{"formula": "CdGd2Se4 (100)", "sg": "Fd-3m", "xc": "r2SCAN+rVV10", "remark": "may be polar", "specific surface energy [J m-2]": 0.7}
{"formula": "AgK4At3", "sg": "Cmmm", "xc": "r2SCAN+rVV10 shifted to the HSE06 gap", "calculated absorption threshold measured from the band-gap energy [eV]": 0.01, "absorption threshold for vertical transitions at α = 10 μm⁻¹ [eV]": 2.84, "direct absorption coefficient at 589 nm [per μm]": 0.00, "theoretical maximum power conversion efficiency of a 0.5 μm thick solar cell from direct absorption [%]": 17.5}
{"formula": "CuAu-ordered InAgSe2", "xc": "DFT-PBEsol", "volume per atom [Å^3/atom]": 27, "experiment": "InAgSe2 (I-42d): volume 27.27 Å³/atom (diffraction)"}
{"formula": "IrNi16LiO18 (11-24)", "sg": "P312", "case": "on: cation", "xc": "r2SCAN+U", "Ead of CO on a metal(loid) cation [eV]": -3.34}
{"formula": "Cu2FeMnTe4", "sg": "P-42m", "xc": "DFT-PBEsol", "net magnetization [μB per atom]": 0.0}
{"formula": "Au3Mn", "sg": "I4/mmm", "xc": "DFT (r2SCAN)", "calculated band gap including spin-orbit coupling [eV]": 0.00}
{"formula": "RhGaS3", "sg": "Pnma", "xc": "r2SCAN shifted to the HSE06 gap", "refractive index in the long-wavelength limit": 2.72, "ion-clamped dielectric constant": 7.42, "RI at 589 nm": 2.99, "long-wavelength birefringence": 0.222, "589 nm birefringence": 0.273, "absorption threshold for vertical transitions at α = 1 μm⁻¹ [eV]": 2.86}
{"formula": "AlGaN2 (0001)–CoSi interface", "xc": "r2SCAN with HSE06 band edges", "remark": "this method failed its lab check", "ΦBn [eV]": 0.74, "ΦBp [eV]": 3.45}
{"formula": "TlCaSbCl6", "sg": "P312", "xc": "DFT (LDA)", "direction-averaged hole mass mh (harmonic mean) [m_e]": 1.415}
{"formula": "β-Zr2N2S (0001) covered by fcc Pd (111)", "xc": "r2SCAN+rVV10", "remark": "this method failed a lab check: work of separation", "ideal work of separation [J m-2]": 2.29}
{"formula": "Sn2CuPd", "sg": "P-3m1", "xc": "DFT (r2SCAN)", "wavelength at the reflectance minimum [nm]": 740, "reflectance at the local minimum of the reflection spectrum [%]": 68}
{"formula": "chalcopyrite GaInSb2", "xc": "r2SCAN+rVV10", "1D u_rms(In) at 0 K [Å]": 0.043, "1D u_rms(Ga) at 0 K [Å]": 0.046, "1D u_rms(Sb) at 0 K [Å]": 0.040}
{"formula": "Be17Hf2", "sg": "P63/mmc", "xc": "DFT (r2SCAN)", "elastic stiffness C11 [GPa]": 346, "elastic stiffness C12 [GPa]": 37.2, "elastic stiffness C13 [GPa]": 16.3, "elastic stiffness C33 [GPa]": 370, "elastic stiffness C44 [GPa]": 153}
{"formula": "AuPtCaSr", "sg": "F-43m", "xc": "DFT (r2SCAN)", "electronic DOS at the Fermi energy [per eV per atom]": 0.53}
{"formula": "Nb7Ta2Ti3", "sg": "Immm", "xc": "DFT (r2SCAN)", "DOS at the Fermi level (SOC included) [per eV per atom]": 1.48, "binding energy per atom relative to free atoms (SOC included) [eV per atom]": 6.08}
{"formula": "Ca5BaTe6", "sg": "C2/m", "case": "300 K", "xc": "r2SCAN+rVV10", "cubic anharmonicity of the forces at classical thermal amplitudes as a percentage of the harmonic term": 20, "percentage contribution of four-phonon processes to the scattering of heat-carrying phonons": 8, "off-diagonal contribution to lattice thermal conductivity in percent": 5}
{"formula": "vacancy-ordered double perovskite Rb2SeBr6", "sg": "Fm-3m", "xc": "r2SCAN0", "calculated E_gap [eV]": 3.4}
{"formula": "AgLuSSe", "sg": "C2/m", "xc": "hybrid DFT (HSE06)", "calculated smallest direct gap [eV]": 2.856}
{"formula": "TbKGeS4", "sg": "P21", "xc": "r2SCAN and r2SCAN+rVV10", "n for E ∥ (θ = 3° from z, φ = 0° from x)": 1.955, "nb": 2.196, "n for E ∥ (θ = 87° from z, φ = 180° from x)": 2.250}
{"formula": "Ba2Li2SbAs", "sg": "P-6m2", "case": "carbon at the arsenic position", "xc": "r2SCAN+rVV10 with HSE06 band edges", "(+2/0) thermodynamic transition level above the valence band edge [eV]": 0.18, "(+2/0) thermodynamic transition level below the conduction band edge [eV]": 1.16, "(0/−1) thermodynamic transition level above the valence band edge [eV]": 0.83, "(0/−1) thermodynamic transition level below the conduction band edge [eV]": 0.51}
{"formula": "Bi3Pb3Ca2", "sg": "Pmmm", "xc": "DFT (r2SCAN)", "ΔEf [eV per atom]": -0.4}
{"formula": "PdGeS4", "sg": "P2/m", "case": "under 8 GPa", "xc": "rVV10", "remark": "doubtful: it relaxed to a cell whose proportions differ from the given one's by over 8%; without LO-TO splitting", "highest phonon wavenumber at q = 0 (without LO–TO splitting) [cm⁻¹]": 346}
{"formula": "TiBi2ZnO6", "sg": "R3", "xc": "DFT (r2SCAN)", "lowest zone-center optical phonon frequency (negative if imaginary) [cm⁻¹]": 82.33, "relative permittivity εr (electronic contribution, averaged over directions)": 6.044, "long-wavelength index of refraction (isotropic average)": 2.458, "linear birefringence (e-ray index minus o-ray index)": -0.143}
{"formula": "AlGa2N2As", "sg": "P3m1", "case": "under 6 GPa", "xc": "hybrid DFT (HSE06)", "N(E) within ~0.4 eV of EF [states/eV per atom]": 0.084}
{"formula": "TiFeZnLaO6", "sg": "Pc", "xc": "r2SCAN+U", "elastic stiffness C44 [GPa]": 61.6, "elastic stiffness C55 [GPa]": 79.2, "elastic stiffness C66 [GPa]": 64.0, "elastic stiffness C15 [GPa]": 0.5, "elastic stiffness C25 [GPa]": 0.2, "elastic stiffness C35 [GPa]": 2.9}
{"formula": "SrSn2Bi", "sg": "R-3m", "case": "neutral Bi vacancy, Bi-rich", "xc": "r2SCAN+rVV10", "formation energy [eV]": 0.4}
{"formula": "V2Nb3Ge", "sg": "Cmmm", "xc": "DFT (LDA)", "remark": "doubtful: it includes the strain energy of another functional's geometry", "alloy formation enthalpy from the Cmmm parent compounds V5Ge and Nb5Ge [meV/atom]": 60.17}
{"formula": "CoIr3", "sg": "I4/mmm", "xc": "DFT (LDA)", "net magnetization [μB per atom]": 0.3}
{"formula": "Zn8MgSc2", "sg": "Immm", "xc": "DFT (r2SCAN)", "ΔEf [eV per atom]": -0.2}
{"formula": "Ga2AgMgBa", "sg": "Imm2", "xc": "DFT (r2SCAN)", "interband part of Im ε(ω) at a photon energy of 0.5 eV": 33, "interband part of Im ε(ω) at a photon energy of 0.75 eV": 28, "interband part of Im ε(ω) at a photon energy of 1 eV": 29, "interband part of Im ε(ω) at a photon energy of 1.25 eV": 26, "interband part of Im ε(ω) at a photon energy of 1.5 eV": 20, "interband part of Im ε(ω) at a photon energy of 2 eV": 28}
{"formula": "ZnAu5Mg4", "sg": "P4/mmm", "xc": "DFT (r2SCAN)", "mean imaginary part of the interband dielectric function from 800 to 2500 nm": 26}
{"formula": "CsHPtF6", "sg": "C2", "xc": "DFT (r2SCAN)", "remark": "doubtful", "b-axis length [Å]": 8.540}